Within HSE, cubic KTaO$_3$ is found to have a G$_{iso}$ of 137 GPa, a polycrystalline Young's modulus E of 338 GPa, an isotropic Poisson ratio ν of 0.234, a stiffness matrix element C11 of 466 GPa, a stiffness matrix element C12 of 85.1 GPa and a stiffness matrix element C13 of 85.1 GPa. When KTaO3 (Pm-3m) is measured, the shear modulus is 124 GPa, the Young's modulus is 316 GPa, the Poisson's ratio is 0.27, the C11 is 393.6 GPa and the C12 is 102.7 GPa (cubic perovskite, single crystal, Brillouin scattering).
the europium boride EuB$_6$ in Pm-3m, no. 221 was studied in AM05, where its G$_{iso}$ equals 106 GPa, its polycrystalline Young's modulus E equals 260 GPa, its isotropic Poisson ratio ν equals 0.226, its stiffness matrix element C11 equals 453 GPa, its stiffness matrix element C12 equals 10.2 GPa and its stiffness matrix element C13 equals 10.2 GPa. Measurements on it find a C11 of 415 GPa (single crystal, 200 K, ultrasonic) and a C12 of 42 GPa (single crystal, 200 K, ultrasonic).
matlockite-type SrClF in P4/nmm was studied in revTPSS, where its G$_{iso}$ equals 26.3 GPa, its polycrystalline Young's modulus E equals 67.3 GPa, its isotropic Poisson ratio ν equals 0.279, its stiffness matrix element C11 equals 89.0 GPa, its stiffness matrix element C12 equals 26.4 GPa and its stiffness matrix element C13 equals 38.5 GPa. When SrClF (P4/nmm) is measured, the C11 is 93.8 GPa (ultrasonic and Brillouin scattering) and the C12 is 29.6 GPa (ultrasonic and Brillouin scattering).
L12 ScAl$_3$ was studied in LAK, where its G$_{iso}$ equals 81.8 GPa, its polycrystalline Young's modulus E equals 192 GPa, its isotropic Poisson ratio ν equals 0.173, its stiffness matrix element C11 equals 204 GPa, its stiffness matrix element C12 equals 44.5 GPa and its stiffness matrix element C13 equals 44.5 GPa. When it is measured, the shear modulus is 68 GPa, the Young's modulus is 166 GPa (L1_2, 298 K) and the Poisson's ratio is 0.201.
Ta in Im-3m was studied in r2SCANh, where its G$_{iso}$ equals 71.1 GPa, its polycrystalline Young's modulus E equals 191 GPa, its isotropic Poisson ratio ν equals 0.346, its stiffness matrix element C11 equals 282 GPa, its stiffness matrix element C12 equals 169 GPa and its stiffness matrix element C13 equals 169 GPa. Experimentally, Ta (Im-3m) has a shear modulus of 68.6 GPa (bcc), a Young's modulus of 186 GPa (wire), a Poisson's ratio of 0.35 (annealed), a C11 of 267 GPa (bcc) and a C12 of 158.2 GPa (0 K, adiabatic).
Within r2SCANh, euclase (BeAlSiO$_4$(OH)) is found to have a G$_{iso}$ of 103 GPa, a polycrystalline Young's modulus E of 254 GPa, an isotropic Poisson ratio ν of 0.237, a stiffness matrix element C11 of 302 GPa, a stiffness matrix element C12 of 88.0 GPa and a stiffness matrix element C13 of 106 GPa.
Within AM05, hcp Ho in P6$_3$/mmc, no. 194 is found to have a G$_{iso}$ of 28.2 GPa, a polycrystalline Young's modulus E of 69.5 GPa, an isotropic Poisson ratio ν of 0.231, a stiffness matrix element C11 of 76.8 GPa, a stiffness matrix element C12 of 20.5 GPa and a stiffness matrix element C13 of 25.9 GPa. In experiments on it, the shear modulus is 26.7 GPa (low reliability), the Young's modulus is 64.8 GPa (hexagonal), the Poisson's ratio is 0.231 (hcp, 300 K), the C11 is 77.2 GPa (hcp, 300 K), the C12 is 24.8 GPa (hcp, single crystal, 300 K) and the C13 is 20.72 GPa (α, hcp, single crystal, 300 K, adiabatic).
Within r2SCAN+D3, Y-123 (Ba$_2$YCu$_3$O$_7$) is found to have a G$_{iso}$ of 68.2 GPa, a polycrystalline Young's modulus E of 175 GPa, an isotropic Poisson ratio ν of 0.280, a stiffness matrix element C11 of 246 GPa, a stiffness matrix element C12 of 130 GPa and a stiffness matrix element C13 of 71.4 GPa. In the lab, it shows a shear modulus of 63.09 GPa (powder, 0 K, ultrasonic pulse-echo), a Young's modulus of 189 GPa (orthorhombic, 300 K, TSMG-textured, AFM force spectroscopy) and a Poisson's ratio of 0.163 (4.2% porosity, nominal oxygen content).
Within r²SCAN, Bi4Ge3O12 in I-43d is found to have a G$_{iso}$ of 45.7 GPa, a polycrystalline Young's modulus E of 109 GPa, a stiffness matrix element C11 of 121 GPa, a stiffness matrix element C12 of 26.4 GPa, a stiffness matrix element C13 of 26.4 GPa and a stiffness matrix element C33 of 121 GPa. When it is measured, the C11 is 115.8 GPa (single crystal, 298 K) and the C12 is 27 GPa (single crystal, 298 K).
Within B3LYP, the calcium nitride Ca$_2$N in R-3m, no. 166 is found to have a G$_{iso}$ of 15.0 GPa, a polycrystalline Young's modulus E of 39.4 GPa, an isotropic Poisson ratio ν of 0.313, a stiffness matrix element C11 of 105 GPa, a stiffness matrix element C12 of 29.5 GPa and a stiffness matrix element C13 of 4.3 GPa.
alpha-CsCl in Pm-3m, no. 221 was studied in revPBE+D3, where its G$_{iso}$ equals 8.19 GPa, its polycrystalline Young's modulus E equals 20.5 GPa, its isotropic Poisson ratio ν equals 0.251, its stiffness matrix element C11 equals 31.3 GPa, its stiffness matrix element C12 equals 5.0 GPa and its stiffness matrix element C13 equals 5.0 GPa. Experiment gives it a shear modulus of 10 GPa, a Young's modulus of 25 GPa (cubic, polycrystal, 293 K), a Poisson's ratio of 0.27 (cubic, 293 K, polycrystal average from single-crystal data), a C11 of 36.44 GPa (single crystal, 298 K) and a C12 of 9.2 GPa (CsCl structure, single crystal, 298 K, adiabatic, ultrasonic).
wurtzite ZnS was studied in vdW-DF3-opt2, where its G$_{iso}$ equals 32.6 GPa, its polycrystalline Young's modulus E equals 85.1 GPa, its isotropic Poisson ratio ν equals 0.308, its stiffness matrix element C11 equals 120 GPa, its stiffness matrix element C12 equals 56.4 GPa and its stiffness matrix element C13 equals 42.2 GPa. As measured, ZnS (P63mc) has a shear modulus of 33.3 GPa (single crystal), a Young's modulus of 87.3 GPa (single crystal), a Poisson's ratio of 0.31 (single crystal), a C11 of 122 GPa (single crystal, ultrasonic), a C12 of 66.3 GPa and a C13 of 50.9 GPa.